{"compound": "silver telluride (Ag2Te)", "space_group": "P6_3/mmc", "method": "rSCAN", "calculated E_gap [eV]": 0.0, "measured": "Ag2Te (P21/c): band gap = 0.05 eV"}
{"compound": "monoclinic wolframite-type CuWO4", "space_group": "P2/c", "system": "+3% biaxial strain in the (010) plane, other dimensions held", "method": "HSE06", "remark": "not the ground state", "calculated E_gap [eV]": 2.9, "measured": "unstrained CuWO4 (P-1): band gap = 2.25 eV"}
{"compound": "GaPdCa", "space_group": "P2_1/c", "method": "HSE12s", "calculated E_gap [eV]": 0.0}
{"compound": "orthorhombic germanium selenide", "system": "-0.5% (001) biaxial strain", "method": "HSE06", "calculated E_gap [eV]": 1.4, "measured": "unstrained GeSe (Pnma): band gap = 1.2 eV (optical)"}
{"compound": "CuAu-ordered copper indium sulfide", "space_group": "P-4m2", "method": "SCAN", "calculated E_gap [eV]": 0.3, "measured": "CuInS2 (tetragonal, I-42d): band gap = 1.5 eV (direct)"}
{"compound": "Sb4SiTe7", "space_group": "P-3m1", "method": "HSE06", "calculated E_gap [eV]": 0.5}
{"compound": "Mn3Pt5", "space_group": "Cmmm", "method": "r2SCAN", "calculated E_gap [eV]": 0.0}
{"compound": "NiCu2Te3", "space_group": "P2_1/m", "method": "HSE06", "calculated E_gap [eV]": 0.0}
{"compound": "huanzalaite (magnesium tungstate)", "method": "r²SCANh", "calculated E_gap [eV]": 4.7, "measured": "band gap = 4.06 eV (wolframite, direct, optical absorption)"}
{"compound": "CuBa8N2", "space_group": "C2/m", "method": "r²SCAN+rVV10", "calculated E_gap [eV]": 0.0}
{"compound": "PtMoNbTi", "space_group": "F-43m", "system": "with the lattice vectors of TiNbMoCo", "method": "HSE06", "calculated E_gap [eV]": 0.0}
{"compound": "Ag10TiHf", "space_group": "I4/mmm", "system": "+1% axial strain along [001] at fixed cross-section", "method": "HSE06", "calculated E_gap [eV]": 0.0}
{"compound": "CdMgS2", "space_group": "P3m1", "method": "HSEsol", "calculated E_gap [eV]": 3.0}
{"compound": "yttrium oxyorthogermanate (Y2GeO5)", "space_group": "C2/c", "method": "HSE06", "calculated E_gap [eV]": 5.9}
{"compound": "CuLaPBr", "space_group": "R-3m", "method": "HSE06", "calculated E_gap [eV]": 1.4}
{"compound": "RhSe2", "space_group": "Pnma", "method": "HSE06", "calculated E_gap [eV]": 0.3, "measured": "optical gap = 0.6 eV (IrSe2 structure, polycrystal, n-type)"}